Simulation summary

Crystal	Symmetry	System	measured	Functional	Remark	Result
Cu6Ge19O32	P2/m	(001) surface	-	r2SCAN	-	surface energy σ 0.39 J m-2
tetragonal WO3	P4/nmm, tetragonal	-	volume 13.83 Å³/atom (diffraction)	MACE-MPA-0 (machine-learned potential)	-	atomic volume 14.5 Å³ per atom
Ca2Sc2O5 on GaN	-	-	-	r²SCAN with hybrid band edges	a learned potential made the glass	valence band step from the insulator to the semiconductor 1.00 eV
Sc3Zr2In4	C2/m	-	-	r2SCAN	-	average Bader volume of Sc 13.7 Å^3; average Bader volume of Zr 21.7 Å^3; average Bader volume of In 29.7 Å^3
HfTa2C3	Immm, orthorhombic	-	-	r2SCAN	-	ρ (I ∥ a) at 300 K 17 uOhm cm; ρ (I ∥ b) at 300 K 18 uOhm cm; electrical resistivity along the c axis at 300 K 20 uOhm cm
BiCd2SbO6	R3	-	-	r²SCAN shifted to the HSE06 gap	-	long-wavelength refractive index 2.18; high-frequency dielectric constant ε∞ 4.75; real refractive index (589 nm) 2.27; long-wavelength birefringence 0.048; Δn at 589 nm 0.049; Abbe's number 17
LiVP2O7	P21, monoclinic	-	-	r²SCAN+U	-	second-order elastic constant C46 -13.4 GPa
Co5Ni	Cmmm	+0.8% uniaxial strain along [100]	-	r2SCAN	-	net magnetic moment μ 1.67 μB/atom
Ba2NbO3N	Cmcm	-	-	r2SCAN	-	average Bader volume of Ba 23.8 Å^3; average Bader volume of Nb 9.3 Å^3; average Bader volume of O 14.7 Å^3; average Bader volume of N 13.4 Å^3
ScIrSi	Pnma	-	-	r²SCAN + spin-orbit coupling	The undoped crystal's own electrons and holes change the coefficient by 10 μV/K or more up to 10²¹ per cm³ at 300 K, up to 10²¹ at 600 K and up to 10²¹ at 900 K, and the second set's often at heavier doping and lower temperature too. Those values, of which some even have their sign reversed, hang on the overlap, and on giving electrons and holes the same relaxation time. HSE06 gives these bands no gap	Seebeck coefficient Sc of the undoped material at 300 K 19 μV/K; Seebeck coefficient Sc of the undoped material at 600 K 36 μV/K; Seebeck coefficient Sc of the undoped material at 900 K 41 μV/K
NbCr	Pm-3m, cubic	-	-	r2SCAN	-	interband imaginary permittivity ε″ at 0.5 eV 12; interband imaginary permittivity ε″ at 0.75 eV 5.0; interband imaginary permittivity ε″ at 1 eV 8.0; interband imaginary permittivity ε″ at 1.25 eV 13; interband imaginary permittivity ε″ at 1.5 eV 18; interband imaginary permittivity ε″ at 2 eV 31
PdP3O9	P-1, triclinic	T = 600 K	-	r2SCAN	-	phonon frequency below which 50% of the heat is carried 55 cm-1; phonon frequency below which 90% of the heat is carried 328 cm-1
As2Te2Se	R-3m	holes	-	r²SCAN + spin-orbit coupling	The undoped crystal's own electrons and holes change the coefficient by 10 μV/K or more up to 10¹⁸ per cm³ at 600 K and up to 10¹⁹ at 900 K, and the second set's often at heavier doping and lower temperature too. Those values, of which some even have their sign reversed, hang on the gap, and on giving electrons and holes the same relaxation time. r2SCAN usually makes a gap too narrow. HSE06 gives these bands a gap of 0.61 eV	max. power factor/τ (T = 300 K) 22 ×10¹⁰ W/(m K² s); max. power factor/τ (T = 600 K) 60 ×10¹⁰ W/(m K² s)
CsVOBrCl3	P1, triclinic	+1% (100) biaxial strain	-	LDA	-	E(ε) − E(0) 0.301 meV atom⁻¹; half-trace of the in-plane stress tensor (compression negative) 0.195 GPa
Na2PbHgCl6	R3, rhombohedral	-	-	r²SCAN+rVV10	-	Pb 6s electron count per atom (filled states) 2.0; lead 6s band centre (filled states only, valence band top at zero) -5.93 eV; Pb 6p electron count per atom (filled states) 1.2; Hg 5d electron count per atom (filled states) 10; mercury 5d band centre (filled states only, valence band top at zero) -5.41 eV; Cl 3p electron count per atom (filled states) 5.6
K2CuBr3	Pnma, orthorhombic	-	-	r²SCAN+rVV10	-	distance between the nearest copper and bromine atoms 2.44 Å; distance between the nearest potassium and bromine atoms 3.24 Å
Sr4Ag2Mn3O8Se2	I4/mmm, tetragonal	-	-	r2SCAN	-	net magnetic moment μ 0.58 μB/atom
Cu2TiS3	C2/m, monoclinic	-	-	r2SCAN	-	calculated Eg (direct) 0.51 eV
CaHoV2O6	Pc, monoclinic	-	-	r²SCAN+U, with HSE06's ε∞	-	highest Γ-point phonon frequency including LO–TO splitting 764 cm-1; largest principal refractive index 2.41
P-3m1 Sc2C(01-11) on P-31m Li2ZrF6(10-10)	-	-	-	r²SCAN+rVV10	-	closest atomic contact across the interface 2.12 Å; interface dipole potential step ΔV 0.94 eV
CaIrP	P213, cubic	193Ir Mössbauer parameters	-	r2SCAN	-	isomeric shift of iridium referred to Ir metal 1.13 mm/s
La4As3Se	Pmmm, orthorhombic	-	-	r²SCAN+rVV10	-	orbital-resolved DOS at EF for La 5d (eV⁻¹ per La atom) 0.40; orbital-resolved DOS at EF for La 4f (eV⁻¹ per La atom) 0.058; orbital-resolved DOS at EF for As 4s (eV⁻¹ per As atom) 0.001; orbital-resolved DOS at EF for As 4p (eV⁻¹ per As atom) 0.067; orbital-resolved DOS at EF for Se 4p (eV⁻¹ per Se atom) 0.038
Ca4YAu5	P4/mmm, tetragonal	-	-	r2SCAN	-	density of states at the Fermi energy 0.67 per eV per atom
La2Mo2C3	P21/c, monoclinic	-	-	r2SCAN	-	density of states at the Fermi energy 0.41 per eV per atom
RbKUF6	P-31c, trigonal	-	-	r²SCAN+U	-	distance between the nearest uranium and fluorine atoms 2.19 Å; distance between the nearest potassium and fluorine atoms 2.66 Å; distance between the nearest rubidium and fluorine atoms 2.83 Å
MnCuFe8Pd4Ni2	I4/mmm, tetragonal	-	-	TASK	-	net magnetic moment μ 1.90 μB/atom
Ag3InHfTe4	P-43m	-	-	r²SCAN+rVV10	-	distance between the nearest hafnium and tellurium atoms 2.72 Å; distance between the nearest silver and tellurium atoms 2.86 Å; distance between the nearest indium and tellurium atoms 3.11 Å
PtNi6Ge	P-6m2	spins ferromagnetic	-	rMS-RPBEl	-	D(E) averaged from about 0.2 eV below to about 0.2 eV above EF 1.212 states/eV per atom; spin polarisation of the electronic states near the Fermi level -56.40 %; largest local magnetic moment (spin contribution) 0.483 μB
MgCdZn2Te4	I-42m, tetragonal	-	-	r²SCAN+rVV10	-	Te 5p electron count per atom (filled states) 5.1; tellurium 5p band centre (filled states only, valence band top at zero) -2.06 eV
TbAsS	Pnma, orthorhombic	-	-	r2SCAN	-	atomic volume 20.9 Å³ per atom
Pd3InO6	Cmmm, orthorhombic	-	-	r2SCAN	-	net magnetic moment μ 0.00 μB/atom
HfTiSbSe6	C2/m, monoclinic	-	-	r²SCAN+rVV10	-	atomic volume 25.0 Å³ per atom